Task: estimate the HSE06, on the structure from r2SCAN, of the electrons alone, at long wavelengths result for LiBO₂ (Cmc2₁, orthorhombic).
Answer: Δn (HSE06) 0.146 and refractive index n (HSE06) 1.550

Task: estimate the DFT (r2SCAN) result for RhIr₂Zn₈ (Immm, orthorhombic).
Answer: intensity reflection coefficient at 450 nm 53 %, intensity reflection coefficient at 550 nm 54 %, intensity reflection coefficient at 633 nm 58 % and intensity reflection coefficient at 650 nm 59 %

Task: estimate the DFT (r2SCAN) result for a (100) slab of Ag₃AsS₄ (I-42m, tetragonal) (8.4 Å thick layer).
Answer: valence band maximum below the vacuum level 5.99 eV

Task: estimate the r2SCAN with HSE06's shift result for a-Te-Si-Se (32 at.% Si and 5 at.% Se, balance Te) (remark: a learned potential made the glass; this method failed a lab check: Tauc gap, between like materials).
Answer: theoretical optical band gap E_g from the Tauc plot 1.108 eV

Task: estimate the DFT (r2SCAN) result for La2NiRu3 (R-3m) (remark: metallic, and in good metals electrons carry most of the heat).
Answer: Pugh ratio (K/G) 5.10, compressional wave velocity 4.27 km s⁻¹, shear wave velocity 1.69 km s⁻¹, mean sound speed 1.91 km s⁻¹, θ_D 216 K and lower limit of lattice thermal conductivity 0.61 W/mK

Task: estimate the r2SCAN+rVV10 result for the (105) surface of Sc3As2Se (Immm).
Answer: specific surface energy 1.03 J m-2

Task: estimate the DFT (r2SCAN) result for CaPdTe (P6₃/mmc, hexagonal) (at 300 kelvin).
Answer: lattice thermal conductivity κ_L 1.2 W/mK, k_L (no isotope scattering) 1.2 W/mK, lattice thermal conductivity at a grain size of 100 nm 0.98 W/mK, lattice heat diffusivity 0.70 mm²/s, isochoric volumetric heat capacity 1.67 MJ/(m³ K) and mode-heat-capacity-weighted average anharmonic linewidth as a percentage of frequency 5.5

Q: What does DFT (r2SCAN) give for NbV₃Pd₈ (Pmmm, orthorhombic)?
A: The largest site-resolved magnetic moment is 1.64 Bohr magnetons, the magnetization is 0.00 T, the magnitude of the spin polarisation P at the Fermi energy is 0.00 % and the FM stabilisation energy against the most favourable competing order is -111 meV per magnetic atom.

Q: What does DFT (r2SCAN) give for TiNbPt₁₄ (P4/mmm, tetragonal)?
A: The worst-axis ρ_0λ is 12.9 ×10⁻¹⁶ Ω m².

Q: What does DFT-PBEsol give for Ta6Mo3W2Co (Immm)?
A: The polycrystalline P-wave velocity is 5.004 km s⁻¹, the polycrystalline transverse sound velocity is 2.598 km s⁻¹ and the θ_D^el is 343.5 K.

Q: What does DFT (r2SCAN) give for Cm(CO₃)F (P-62m, hexagonal)?
A: The electric field gradient (EFG) V_zz at carbon nuclei is 3.18 ×10²¹ V/m² and the η_Q(C) is 0.07.

Q: What does r2SCAN+D3(BJ) give for AlAsSe (P2₁/m, monoclinic)?
A: The effective mass of electrons is 0.28 m₀.

Task: estimate the hybrid DFT (HSE06) result for BaSc2F8 (C2/m) (temperature: 300).
Answer: lattice part of the thermal conductivity parallel to c at 300 K (Boltzmann transport theory, HSE06 hybrid DFT) 2.76 W/mK

Q: What does DFT (r2SCAN) give for the (0001) surface of NdNiAl4Ge2 (R-3m) (no spin)?
A: The work function φ is 2.07 eV.

Q: What does DFT (r2SCAN) give for FeCoPt₂ (I4/mmm, tetragonal)?
A: The total magnetic moment per atom is 1.50 μ_B/atom.

Q: What does r2SCAN+rVV10 give for C15H16F3NO4 (P-1)?
A: The electric field gradient (EFG) V_zz at nitrogen nuclei is -5.76 ×10²¹ V/m², the η_Q(N) is 0.60, the abs(C_Q) for N is 2.85 MHz and the position of the highest-frequency peak in the nitrogen NQR spectrum is 2.56 MHz.

Q: What does r2SCAN+rVV10 with HSE06 band edges give for CuPd(110) on BN(110) (zinc blende structure)?
A: The n-SBH is 2.79 eV.

Task: estimate the SevenNet-0 (machine-learned potential) result for VB₂ (R-3m, rhombohedral) (uniaxial strain ε = -0.8% along [0001]).
Answer: average volume per atom 8.5 Å^3/atom
As measured, unstrained VB2 (P6/mmm) has a volume of 7.93 Å³/atom (295 K, diffraction).

Task: estimate the r2SCAN+rVV10 with HSE06 band edges result for a Cd-site vacancy (VCd) in defect chalcopyrite CdAl₂Te₄.
Answer: ZPL energy for electron capture by the -1 charge state 1.51 eV, relaxation energy for electron capture in charge state -1 0.25 eV, avg. phonon energy (e⁻ capture at q = -1) 26 meV, classical electron capture barrier ΔE_b (initial charge -1) 1.57 eV, emission peak energy for radiative electron capture in charge state -1 1.26 eV and PL FWHM (300 K, electron capture, initial charge -1) 0.28 eV

Task: estimate the hybrid DFT (HSE06) result for CoGa2O4 (Fd-3m) (temperature: 300) (remark: without scattering by spins).
Answer: BTE-calculated κ_latt in the direction of easiest heat flow at 300 K (DFT-HSE06) 23.93 W/mK, average lattice thermal conductivity without isotope scattering at 300 K from the Boltzmann transport equation using HSE06 24.07 W/mK, lattice contribution to the a-axis thermal conductivity at 300 K (HSE06 + BTE) 23.93 W/mK, b-axis lattice thermal conductivity at 300 K (HSE06, phonon BTE) 23.93 W/mK and lattice part of the thermal conductivity parallel to c at 300 K (Boltzmann transport theory, HSE06 hybrid DFT) 23.93 W/mK
Experimentally, it has a thermal conductivity of 13.4 W/(m K) (spinel, single crystal, 298 K).

Task: estimate the r2SCAN+rVV10 result for a (100) slab of YSc₂Te₄ (C2/m, monoclinic) (top layer a half-occupied layer of Y, then Te).
Answer: work function φ 2.55 eV

Task: estimate the r2SCAN+rVV10 result for LiIrSn₄ (I4/mcm, tetragonal).
Answer: shear modulus 58 GPa and Young's modulus of elasticity 142 GPa

Task: estimate the hybrid DFT (HSE06) result for a neutral Se-site vacancy (VSe) (site 1 of 2) in Hg₃Zn₃Se₂Te₄ (Cm, monoclinic) (36-atom simulation cell, with respect to the elemental phases) (remark: doubtful: it includes the strain energy of another functional's geometry).
Answer: formation energy 1.95 eV

Task: estimate the HSE12 result for Ta2Co3Cu (R-3m) (remark: without LO-TO splitting).
Answer: highest Γ-point phonon frequency 429 cm⁻¹